When Cu2CoIrS4 [Pm] is calculated with DFT (r2SCAN), the bulk modulus is 111 GPa.
When KCuNb3O9 [Pnc2] is calculated with r2SCAN+U, the bulk modulus is 145 GPa.
When Ca5Mg4Zn [P4/mmm] is calculated with DFT (r2SCAN), the bulk modulus is 28 GPa.
We ran DFT (r2SCAN) on Ta4GaC2As [P-6m2] and found that its bulk modulus is 216 GPa.
We ran r2SCAN+rVV10 on HgZn2Te3 [Cc] and found that its bulk modulus is 49 GPa.
When Sc2Ir3In [P-3m1] is calculated with DFT (r2SCAN), the bulk modulus is 189 GPa.
We ran DFT (r2SCAN) on Nb3W [Cmmm] and found that its bulk modulus is 200 GPa.
When Hg2MgSTe2 [Cm] is calculated with PET-MAD-S 1.6 (machine-learned potential), the bulk modulus is 42 GPa.
When Ni6MnFe2Si3O16 [R3m] is calculated with DFT (r2SCAN), the bulk modulus is 209 GPa.
When CaPt3Al2 [P6/mmm] is calculated with optB88-vdW, the bulk modulus is 136 GPa.
When Pd2TiTe3 [P21/m] is calculated with r2SCAN+rVV10, the bulk modulus is 35 GPa.
When Sr2CaAu [Pnma] is calculated with DFT (PBEsol), the bulk modulus is 23 GPa.
We ran r2SCAN+U on ilmenite-type ZnMnO3 and found that its bulk modulus is 192 GPa.
We ran DFT (r2SCAN) on AgSn2Te3 [P4/mmm] and found that its bulk modulus is 48 GPa.
When beryllium silicon nitride [Pmc21] is calculated with DFT (r2SCAN), the bulk modulus is 241 GPa.
We ran r2SCAN+U on MgTi2O4 [P41] and found that its bulk modulus is 162 GPa.
When Pd3Bi [Pmmn] is calculated with DFT (r2SCAN), the bulk modulus is 137 GPa.
We ran DFT (r2SCAN) on Rh5Zn2GeB2 [P4/mbm] and found that its bulk modulus is 227 GPa.
We ran SevenNet-l3i5 (machine-learned potential) on In4BAs5 [Imm2] and found that its bulk modulus is 49 GPa.
When YPd2Zn3 [P6/mmm] is calculated with DFT (r2SCAN), the bulk modulus is 118 GPa.
We ran DFT (r2SCAN) on ScIrTe [F-43m] and found that its bulk modulus is 133 GPa.
We ran DFT (r2SCAN) on La3Ag2Zn2Si4 [Immm] and found that its bulk modulus is 85 GPa.
We ran rev-vdW-DF2 on zirconium disulphide [R-3m] and found that its bulk modulus is 36 GPa. In the lab, ZrS2 (P-3m1) shows a bulk modulus of 32.7 GPa (powder, synchrotron XRD without pressure medium).
We ran RPBE on CaTiSiO5 [C2/c] and found that its bulk modulus is 112 GPa. Experiment gives it a bulk modulus of 131.4 GPa (titanite structure, A2/a, isothermal, high-pressure phase, fit to data above 3.6 GPa, K' fixed at 4, high-pressure X-ray diffraction).
When Sr3Mg6In5 [Immm] is calculated with DFT (r2SCAN), the bulk modulus is 37 GPa.
We ran DFT (r2SCAN) on NbMo2Ge6 [C222] and found that its bulk modulus is 168 GPa.
We ran DFT (PBEsol) on TaTiSi2As2 [P4mm] and found that its bulk modulus is 155 GPa.
We ran DFT (r2SCAN) on Li3GdSb2 [P-3m1] and found that its bulk modulus is 46 GPa.
When Fe2Co5Ga [P4/mmm] is calculated with DFT (r2SCAN), the bulk modulus is 190 GPa.
We ran DFT (r2SCAN) on NaBaAlWO6 [P4/nmm] and found that its bulk modulus is 180 GPa.
When silver tetrachloroaurate [C2/c] is calculated with r2SCAN+rVV10, the bulk modulus is 20 GPa.
We ran HSE06+D3(BJ) on In3GaSe3S [R3m] and found that its bulk modulus is 35 GPa.